Computed values

MnSbO2I [P21/m], on the lattice of CdSbO2I
functional: DFT (r2SCAN)
computed E$_{gap}$: 2.43 eV

Cr$_{4}$CP$_{3}$ [C2], 8 GPa
functional: MS-B86bl
computed E$_{gap}$: 0.00 eV

chalcopyrite copper indium diselenide, under uniaxial strain of -1.6% in the [110] direction
functional: r²SCAN0
computed E$_{gap}$: 1.57 eV
lab value: unstrained CuInSe2 (chalcopyrite, I-42d): band gap = 1.04 eV (300 K)

Ba3Al6Si2O16 [C2]
functional: hybrid DFT (HSE06)
computed E$_{gap}$: 6.03 eV

Rh$_{4}$Zr$_{3}$As$_{4}$ [Pm]
functional: hybrid DFT (HSE06)
computed E$_{gap}$: 0.00 eV

scheelite-type thorium germanate
functional: hybrid DFT (HSE06)
computed E$_{gap}$: 6.08 eV

Ag$_{2}$CaSrAs$_{2}$ [P$\bar{3}$m1]
functional: HSEsol
computed E$_{gap}$: 0.40 eV

Ca$_{3}$SrN$_{2}$Br$_{2}$ [Pm]
functional: DFT (r2SCAN)
computed E$_{gap}$: 2.58 eV

α-silver(II) sulfate [C2/c]
functional: DFT (r2SCAN)
computed E$_{gap}$: 0.55 eV

MgZr(PO$_{4}$)$_{2}$·4H$_{2}$O [P$\bar{1}$]
functional: hybrid DFT (HSE06)
computed E$_{gap}$: 6.34 eV

K2LiEuI6 [Fm-3m]
functional: hybrid DFT (HSE06)
computed E$_{gap}$: 0.27 eV

C21H14ClNO [P-1]
functional: hybrid DFT (HSE06)
computed E$_{gap}$: 3.44 eV

(100) HfGeSi$_{2}$O$_{8}$ surface [Cmm2], 9.2 Å slab
functional: hybrid DFT (HSE06)
computed E$_{gap}$: 2.94 eV

CsHf24Sb20Te8 [P-6m2]
functional: DFT (r2SCAN)
computed E$_{gap}$: 0.00 eV

AgCuBi$_{2}$O$_{4}$ [P$\bar{6}$m2]
functional: hybrid DFT (HSE06)
computed E$_{gap}$: 1.59 eV

fergusonite gadolinium niobate
functional: hybrid DFT (HSE06)
computed E$_{gap}$: 5.25 eV
lab value: band gap = 4.93 eV (monoclinic fergusonite, powder, UV-vis diffuse reflectance)

LuAlO$_{3}$ (LuAP) [Pnma]
functional: hybrid DFT (HSE06)
computed E$_{gap}$: 7.83 eV

C$_{16}$H$_{11}$N$_{5}$S$_{2}$ [P$\bar{1}$]
functional: hybrid DFT (HSE06)
computed E$_{gap}$: 2.72 eV

BaLaZn2Si2 [P-3m1], (11-20) surface, 4.2 Å film
functional: r²SCAN+SOC
computed E$_{gap}$: 0.00 eV

UCr$_{2}$Li$_{3}$Te$_{6}$ [C2/m]
functional: hybrid DFT (HSE06)
computed E$_{gap}$: 0.00 eV

monoclinic UBr₂F₂ [C2/m, No. 12]
functional: hybrid DFT (HSE06)
computed E$_{gap}$: 3.08 eV

K$_{2}$Te$_{5}$ [C2/m]
functional: HSEsol
computed E$_{gap}$: 0.61 eV

VPuCsI$_{6}$ [P312]
functional: hybrid DFT (HSE06)
computed E$_{gap}$: 2.56 eV

V$_{5}$B$_{6}$ [Cmmm]
functional: DFT (r2SCAN)
computed E$_{gap}$: 0.00 eV